When Cr2SnTe4 (Fd-3m) is calculated with r2SCAN+rVV10, the Cr atomic magnetic moment μ(Cr) is 3.39 Bohr magnetons and the Te atomic magnetic moment μ(Te) is -0.16 Bohr magnetons.
We ran r2SCAN on HfSiTe (P4/nmm) and found that its volume is 23 Å^3/atom. As measured, HfSiTe (P4/nmm) has a volume of 21.84 Å³/atom (diffraction).
We ran r2SCAN on B19 MoPt (+0.5% uniaxial strain along [001]) (remark: without LO-TO splitting) and found that its highest Γ-point phonon frequency is 220 cm⁻¹.
We ran PBEsol on Rb₂MgCl₄ (I4/mmm) and found that its theoretical lowest direct bandgap is 5.065 eV.
We ran r2SCAN on La₃Pd₄In₇ (C2/m) and found that its ρ × λ (worst axis) is 35.7 ×10⁻¹⁶ Ω m².
When 21H-SiC (at 600 K) is calculated with r2SCAN, the frequency at which the normalised accumulated lattice thermal conductivity reaches 50% is 203 cm⁻¹ and the frequency at which the normalised accumulated lattice thermal conductivity reaches 90% is 381 cm⁻¹.
We ran r2SCAN on the (31-1) surface of MgGa2F6 (C2/c) (ending in half a plane of F over F, half a plane of F and F) and found that its outward relaxation of surface F atoms relative to the slab center is -0.96 Å.
We ran r2SCAN on rock salt PdH and found that its ΔEf is -0.1 eV/atom.
When C₆H₁₆Cl₂GeN₈ (C2/c) is calculated with r2SCAN+rVV10, the energy above the ground-state hull is 288 meV/atom, the crystal binding energy relative to isolated atoms is 4.01 eV/atom and the mass density is 1.81 g/cm³.
When Sr₆As₂PSe (P2₁/c) is calculated with r2SCAN+rVV10, the mean Bader effective charge QB of Sr is 1.36 e, the mean Bader effective charge QB of As is -2.17 e, the mean Bader effective charge QB of P is -2.16 e and the mean Bader effective charge QB of Se is -1.66 e.
We ran HSE06 on Ca₃Ga₂O₆ (I4/mmm) and found that its theoretical smallest direct band-gap energy Eg,dir is 4.17 eV and its theoretical electronic band gap Eg with SOC included is 3.30 eV.
We ran r2SCAN on Mn₄Pd₅Pt (C2/m) and found that its volume is 15 Å^3/atom.
We ran HSE06 on substitutional N on the S site in SrGaAlS₄ (P4/nbm) and found that its (2+/3+) level relative to the valence band maximum is 0.41 eV, its (2+/3+) level's depth below the conduction band minimum is 3.33 eV, its (+/2+) level relative to the valence band maximum is 0.74 eV, its (+/2+) level's depth below the conduction band minimum is 3.01 eV, its (0/+) level relative to the valence band maximum is 0.80 eV and its (0/+) level's depth below the conduction band minimum is 2.95 eV.
We ran r2SCAN+rVV10 shifted to the HSE06 gap on SrNdAuTe₃ (Cmcm) and found that its long-wavelength refractive index is 3.04, its high-frequency relative permittivity is 9.22, its refractive index at 589 nm is 3.56, its long-wavelength refractive-index anisotropy is 0.015, its birefringence Δn at 589 nm is 0.077 and its direct optical absorption onset E_onset at 1 μm⁻¹ is 1.51 eV.
When SrCaPt₃Zn (R3m) (at 15 GPa) is calculated with rMS-RPBEl, the volume is 17 Å^3/atom.
We ran r2SCAN on the random-alloy phase of Cu₂Zn₀.₇₅Fe₀.₂₅GeSe₄ (I-42m) and found that its average sphere-integrated spin moment magnitude per Fe atom is 3.27 Bohr magnetons.
When Na₂ErYTe₄ (P2/m) is calculated with HSE06 (remark: 4f levels left out), the theoretical smallest direct band-gap energy Eg,dir is 1.82 eV, the theoretical electronic band gap Eg with SOC included is 1.51 eV and the theoretical lowest direct energy gap with spin–orbit effects is 1.51 eV.
We ran r2SCAN and r2SCAN+rVV10 on Te₂SO₇ (Pmn2₁) (remark: signs depend on the cell's orientation) and found that its Pockels tensor component r33 is 8.32 pm/V, its Pockels tensor component r51 is 7.04 pm/V, its Pockels tensor component r13 is 2.93 pm/V, its Pockels tensor component r23 is -0.35 pm/V and its Pockels tensor component r42 is 0.24 pm/V.
We ran PBEsol on Fr₅CuO₂Se (P4/mmm) (on the lattice of Fr5CuO2Po) and found that its lowest q = 0 optical phonon frequency ν_opt (minus sign if imaginary) is 16.67 cm⁻¹.
We ran r2SCAN on PdCr₆S₈ (R-3) and found that its minimum Pd–S interatomic distance is 2.30 Å and its minimum Cr–S interatomic distance is 2.32 Å.
We ran r2SCAN on Ag₃VO₄ (I-42m) and found that its largest electronic linear electro-optic coefficient r^el is 1.81 pm/V.
We ran r2SCAN on a neutral Pd-site vacancy in filled beta-Mn-type Mo₃Pd₂N (Pd-rich) and found that its formation energy before relaxation is 2.26 eV and its net magnetic moment change Δμ is 0.0 Bohr magnetons.
We ran r2SCAN on Ac2H5 (I41/amd) and found that its ε2^inter(3 eV) is 1.5 and its ε2^inter(5 eV) is 6.1.
When K₄AgPu₃O₁₂ (Im-3m) is calculated with r2SCAN, the volume is 16 Å^3/atom.